DFT results

1. PtxPd1−xTe2 (x = 0.25) [P-3m1], random solid solution: r²SCAN+rVV10 mixing energy 1.3 meV/atom, interaction parameter 0.020 eV per shared site, density 8.61 g/cm³, volume above Vegard's law 0.3 %
2. HfZrO4 [Pc], Ga on Hf's site next to Sc on Hf's site, an ordered alloy: DFT-HSE06 (remark: Ga_Hf–Sc_Hf(-4) can rearrange into a lower defect; some electrons of Ga_Hf–Sc_Hf(-4) may be the host's own; the host may rearrange around Ga_Hf–Sc_Hf(-4); shallow levels aren't counted) lowest stable charge -4 e
3. La2ZnNiS6 [P21]: r²SCAN+rVV10 net magnetic moment 0.00 μB per atom
4. Cu3MoTe4 [P-43m]: r²SCAN+rVV10 computed band gap with spin-orbit coupling 0.00 eV
5. Sr3SnAs4 [Pnma], arsenic vacancy defect, site 4c at 0.18 0.25 0.79, in the growth that favours it most: r²SCAN+rVV10 with HSE06 band edges (remark: further charges may be stable) formation energy with Fermi level in mid gap 0.91 eV
6. cubic perovskite strontium metasilicate, sodium-on-strontium substitution: the study of a defect (r²SCAN, against HSE06's band edges, with one trapped carrier's self-interaction removed) defect's formation energy in mid-gap, under the growth that favours it -0.35 eV
7. Sr2YPt9 [R-3m]: DFT-r2SCAN colour CIELAB (L*) 82, colour CIELAB (a*) 0.00, colour CIELAB (b*) 4, colour CIELAB (C*) 4
8. Y6ZnGeN8 [P-42m]: PET-OMAD-S (machine-learned potential) elastic constant C44 24.28 GPa, Poisson's ratio (Hill average) 0.407, longitudinal speed of sound in a polycrystal 5.430 km/s, transverse speed of sound in a polycrystal 2.146 km/s, elastic Debye temperature 286.1 K
9. Ce2ThS5 [Pnma]: r²SCAN shifted to the HSE06 gap computed onset above band gap 0.05 eV, onset of direct absorption at 10 per μm 3.83 eV, direct absorption at 589 nm 0.00 per μm, efficiency of an ideal solar cell 0.5 μm thick by direct absorption 15.4 %
10. Ca4Al3Si [Pmm2]: DFT-r2SCAN mean Bader charge (Ca) 1.34 e, mean Bader charge (Al) -0.99 e, mean Bader charge (Si) -2.39 e
11. CaNi4In [F-43m]: DFT-r2SCAN site moments (Ni) 0.20 μB
12. LuB12H12 [C2/c]: r²SCAN shifted to the HSE06 gap refractive index at long wavelengths 1.99, electronic permittivity 3.95, refractive index at 589 nm 1.91, birefringence at long wavelengths 0.064, birefringence at 589 nm 0.294, onset of direct absorption at 1 per μm 1.64 eV
13. neodymium(III) phosphate [P21/c]: MS2 formation energy -3.08 eV per atom [experiment: formation enthalpy -1965 kJ/mol (monazite, powder, 298.15 K, high temperature drop solution calorimetry)]
14. Hf2Ru3Sn [P-3m1]: DFT-HSE06 volume 16.5 Å³ per atom
15. Ag3SbCl2F6 [C2/m]: DFT-r2SCAN field gradient Vzz (Sb) 2.08 ×10²¹ V/m², field gradient's asymmetry (Sb) 0.24, quadrupole coupling size (Sb) 27.3 MHz, highest NQR line (Sb) 8.11 MHz, field gradient Vzz (Cl) 7.71 ×10²¹ V/m², field gradient's asymmetry (Cl) 0.99
16. interface between Ti5Si3 and F-terminated diamond (100): DFT-r2SCAN interface energy -1.63 J/m²
17. SmPd2Ge2 [I4/mmm]: DFT-r2SCAN plasma energy (a) 4.7 eV, plasma energy (c) 6.8 eV
18. C9H18N2O2 [P-1]: r²SCAN+rVV10 mean electron effective mass 2.90 electron masses
19. AlB2-type BaGa2: DFT-HSE06 density of states within about 0.2 eV of the Fermi level 0.455 states/eV per atom, shear modulus (Hill average) 29.21 GPa, Young's modulus (Hill average) 70.25 GPa, elastic constant C11 88.94 GPa, elastic constant C12 25.99 GPa, elastic constant C13 14.20 GPa
20. strontium magnesium diphosphate [P21/c], hole-type charge carriers: r²SCAN with spin–orbit coupling (remark: The holes are so heavy that they may hop rather than move in bands, which the calculation assumes) Seebeck coefficient at 600 K (doping 1e+18 per cm³) 813 μV/K, Seebeck coefficient at 600 K (doping 1e+19 per cm³) 614 μV/K, Seebeck coefficient at 600 K (doping 1e+20 per cm³) 416 μV/K, Seebeck coefficient at 600 K (doping 1e+21 per cm³) 215 μV/K
21. LiBC2O4F2 [Cmcm]: DFT-r2SCAN bulk modulus 18 GPa
22. RbPtPaTe3 [Cmcm]: r²SCAN+rVV10 shifted to the HSE06 gap refractive index at 589 nm (along a) 3.46, refractive index at 589 nm (along b) 2.73, refractive index at 589 nm (along c) 3.02
23. Sc4MgRh2Pd [R-3m]: DFT-r2SCAN mean Bader basin volume (Sc) 11.4 Å³, mean Bader basin volume (Mg) 7.6 Å³, mean Bader basin volume (Rh) 33.3 Å³, mean Bader basin volume (Pd) 24.4 Å³
24. chalcopyrite CuAlSe2 [I-42d], +1.5% uniaxial strain along [110]: DFT-HSE06 lowest optical phonon at the zone centre (negative if imaginary) 62.21 cm⁻¹
25. BaScPd2Ga2 [P-3m1]: DFT-r2SCAN plasma frequency 3.72 eV, rms Fermi velocity 4.06 ×10⁵ m/s, resistivity times mean free path 16.1 ×10⁻¹⁶ Ω m², lowest plasma frequency 2.25 eV, highest plasma frequency 4.27 eV, resistivity times mean free path along best axis 13.0 ×10⁻¹⁶ Ω m²
26. Au2(Se2O5)(SeO3)2 [C2/c], gold vacancy defect, site 4c at 0.25 0.25 0: r²SCAN with HSE06 band edges (remark: further charges may be stable) unpaired electrons (charge +2) 1, unpaired electrons (charge +1) 0.00, unpaired electrons (charge -1) 0.00, unpaired electrons (charge -2) 1, unpaired electrons (charge -3) 0.00
27. Ti4ZnAlO2 [P-6m2]: DFT-r2SCAN unscreened plasma energy of free electrons 2.07 eV, least unscreened plasma energy over polarisations 1.56 eV, lowest plasmon 15.07 eV, plasmonic quality −ε1/ε2 at 633 nm 0.03, sunlight absorbed by an opaque piece 43 %, daylight through a 10 nm film 24 %
28. Bi25FeO39 [P1]: r²SCAN+U volume 16.5 Å³ per atom
29. BaCaSi [P4/nmm], at 600 K: DFT-r2SCAN frequency below which heat is carried in 100 nm grains (50%) 75 cm-1, frequency below which heat is carried in 100 nm grains (90%) 179 cm-1
30. Tl2BaPuCl8 [P2/m]: r²SCAN+rVV10 shifted to the HSE06 gap computed onset above band gap 0.16 eV, onset of direct absorption at 10 per μm 4.88 eV, direct absorption at 589 nm 3.9 per μm, efficiency of an ideal solar cell 0.5 μm thick by direct absorption 25.2 %
31. Sr2BiSbO6 [R-3], at 8 GPa: DFT-PBEsol lowest optical phonon at the zone centre (negative if imaginary) 68.14 cm⁻¹, mean electronic relative permittivity 5.052, long-wavelength refractive index (mean over directions) 2.248, birefringence (extraordinary less ordinary index) -0.106
32. Ti3ZnB4 [Pmmm]: DFT-r2SCAN net magnetic moment 0.00 μB per atom